Calculated properties

At the DFT (r2SCAN) level, Sc4PtCu3 (P4/mmm) shows a volume per atom of 17.1 Å^3/atom.

According to DFT (r2SCAN), CaHg2 (P6/mmm) has a volume per atom of 25.2 Å^3/atom.

At the PET-OMat-S (machine-learned potential) level, PbMn5S6 (P3m1) shows a volume per atom of 24.2 Å^3/atom.

At the DFT (r2SCAN) level, LiTi2Ta6Nb10C15S6 (P31m) shows a volume per atom of 12.8 Å^3/atom.

At the DFT (r2SCAN) level, Au5Sn (R32) shows a volume per atom of 18.4 Å^3/atom. Experiment gives it a volume of 17.88 Å³/atom (diffraction).

According to DFT (r2SCAN), Sr5Pt2Zn5 (C2/m) has a volume per atom of 27.3 Å^3/atom.

According to DFT (r2SCAN), SnMg7S6Se2 (P3m1) has a volume per atom of 24.6 Å^3/atom.

According to DFT (r2SCAN), CrMnNi14 (P4/mmm) has a volume per atom of 10.9 Å^3/atom.

At the rev-vdW-DF2 level, NbSn2S3Se3 (R3) (at 6 GPa) shows a volume per atom of 21.5 Å^3/atom.

According to rigid-ion Morse (force field), SiGe5O12 (Cm) (at 3 GPa) has a volume per atom of 13.5 Å^3/atom.

At the DFT (r2SCAN) level, K2PdSe2 (Immm) shows a volume per atom of 27.1 Å^3/atom.

According to DFT (r2SCAN), YZnSn (P63/mmc) has a volume per atom of 23.2 Å^3/atom.

According to DFT (r2SCAN), Mn3Fe (Pm-3m) has a volume per atom of 10.3 Å^3/atom.

According to DFT (r2SCAN), PbGe2H6 (C2/m) has a volume per atom of 12.9 Å^3/atom.

At the vdW-DF2 level, fluorite-type AuIn2 shows a volume per atom of 29.8 Å^3/atom. Experimentally, it has a volume of 22.91 Å³/atom (diffraction).

According to r²SCAN+rVV10, Ba2GeSbTe5 (Cmc21) has a volume per atom of 35.5 Å^3/atom.

According to DFT (r2SCAN), Ag2GaBSe4 (I-4) has a volume per atom of 22.0 Å^3/atom.

At the DFT (LDA) level, K3TlBr4 (Pm-3m) shows a volume per atom of 32.5 Å^3/atom.

According to optB88-vdW, L10 AuCu (P4/mmm) has a volume per atom of 15.1 Å^3/atom. As measured, it has a volume of 14.39 Å³/atom (diffraction).

At the hybrid DFT (HSE06) level, Cd3Zn2Se2S2Te (Imm2) shows a volume per atom of 26.1 Å^3/atom.

At the hybrid DFT (HSE06) level, In4NP2As (R3m) (at 6 GPa) shows a volume per atom of 22.0 Å^3/atom.

According to DFT (r2SCAN), ZrAu4Al2 (I4/mmm) has a volume per atom of 17.5 Å^3/atom.

At the r²SCAN+rVV10 level, GaBi (gallium bismide) (Cmcm) shows a volume per atom of 25.8 Å^3/atom.

According to LAK, SnS2 (tin(IV) sulfide) (Fd-3m) has a volume per atom of 24.1 Å^3/atom.